compound, symmetry, system, experimental value, theory, remark, result
diamond-cubic Ge, Fd-3m, interstitial F next to interstitial H, -, r²SCAN, -, binding energy for (F_i–H_i)^{0} formed from F_i^{-1} + H_i^{+1} (positive means attraction) 0.84 eV
C36H36N2Si2, P-1, -, -, r2SCAN+rVV10, -, energy above hull (E_hull) 209 meV atom⁻¹; cohesion energy 5.02 eV atom⁻¹; crystallographic density D_x 1.23 g/cm^3
Sr3Sc2O6, I4/mmm, "nitrogen substitutional on oxygen (N_O), crystallographic site 4e, x/a = 0, y/b = 0, z/c = 0.3", -, r2SCAN with HSE06 band edges, further charges may be stable, no. of unpaired electrons for defect charge +2 1; no. of unpaired electrons for defect charge 0 1; no. of unpaired electrons for defect charge -1 0.00
Hf2MnIr, Fm-3m, -, -, r²SCAN, -, Im ε_inter at ħω = 3 eV 24; Im ε_inter at ħω = 5 eV 8.7
Cs5AuO2S, P4/mmm, -, -, LAK, -, formation energy from the elements -1.22 eV atom⁻¹
BiSe2, C2/m, electrons, -, HSE06 + spin-orbit coupling, -, thermopower at 300 K for a doping level of 1e+18 cm⁻³ -322 uV/K; thermopower at 300 K for a doping level of 1e+19 cm⁻³ -140 uV/K; thermopower at 300 K for a doping level of 1e+20 cm⁻³ -41 uV/K
Ti5Cr, P4/mmm, -, -, PBEsol+SOC, -, computed band gap E_g 0.00 eV
GaAl2SbP2, Cm, -, -, PET-MAD-S 1.6 (machine-learned potential), without LO-TO splitting, ω_max(Γ) 428 cm-1
CaLaPt2, Amm2, -, -, r²SCAN, -, Im ε_inter at ħω = 0.5 eV 22; Im ε_inter at ħω = 0.75 eV 27; Im ε_inter at ħω = 1 eV 14; Im ε_inter at ħω = 1.25 eV 10; Im ε_inter at ħω = 1.5 eV 12; Im ε_inter at ħω = 2 eV 16
NiSeO2, C2, -, -, HSE, -, computed band gap E_g 2.04 eV
YRhAu2, I4/mmm, -, -, r²SCAN, -, ρλ product along the least favorable axis 26.8 ×10⁻¹⁶ Ω m²
Mg3MnO4, Pmmm, absolute temperature 300 K, -, r2SCAN+U, -, lattice thermal conductivity κ_L of an individual 100 nm crystallite along the a axis 14 W m⁻¹ K⁻¹; intragranular κ_lat along the b axis (grain size 100 nm) 8.9 W m⁻¹ K⁻¹; intragranular κ_lat along the c axis (grain size 100 nm) 8.7 W m⁻¹ K⁻¹
Tl3Np2TiS6, C2/m, -, -, r²SCAN, -, effective density of states for holes at T = 300 K 5.9e+19 cm^-3; energy offset ΔE to the next same-spin valence band 0.03 eV; absolute VBM↑–VBM↓ separation 1.17 eV
Rb2ZrClBr5, I4mm, -, -, LDA, -, atomic volume 29.9 Å^3/atom
CrCo2Zn, P4/mmm, -, -, r²SCAN, -, avg. Bader charge (Cr) 0.62 e; avg. Bader charge (Co) -0.35 e; avg. Bader charge (Zn) 0.09 e
NaLi2RuH5, Immm, -, -, r²SCAN, -, effective mass of electrons 0.54 m₀
1T-PdSe2, -, uniaxial strain ε = +1% along [1-100], unstrained PdSe2 (Pbca): volume = 21.20 Å³/atom (diffraction), WC, -, atomic volume 19.8 Å^3/atom
ZrSn2F8, C2/m, -, -, r2SCAN+rVV10, -, exfoliation energy of the unrelaxed monolayer 42.9 meV/Å²; stacking period per layer in the parent crystal 5.17 Å; shortest interlayer contact distance d_min 2.84 Å
Ta2Co, I4/mcm, -2% biaxial strain in the (001) plane, -, PET-OMAD-S (machine-learned potential), -, frequency of the lowest Γ-point optical mode (negative values denote imaginary frequencies) 100.1 cm-1
EuSbO4, P21/c, at 300 K, -, r²SCAN, -, frequency below which phonons contribute 50% of κ_L in 100 nm grains 76 cm-1; frequency below which phonons contribute 90% of κ_L in 100 nm grains 248 cm-1
TlPbAcBr6, P42nm, -, -, r2SCAN+rVV10, -, electric field gradient (EFG) V_zz at thallium nuclei 3.03 ×10²¹ V/m²; quadrupole asymmetry parameter for thallium 0.31; electric field gradient (EFG) V_zz at lead nuclei -3.77 ×10²¹ V/m²; quadrupole asymmetry parameter for lead 0.16; electric field gradient (EFG) V_zz at actinium nuclei 7.97 ×10²¹ V/m²; quadrupole asymmetry parameter for actinium 0.68
VRhSb, F-43m, -, -, r²SCAN, -, g(E_F) 0.59 per eV per atom
GeAsSe (001) covered by CoPt (001), -, -, -, r2SCAN+rVV10, -, shortest interfacial contact distance 2.31 Å; interface dipole -0.51 eV
Pb3HgSe4, P1, -, -, MS-PBEl, doubtful, direction-averaged hole mass m_h (harmonic mean) 0.168 m₀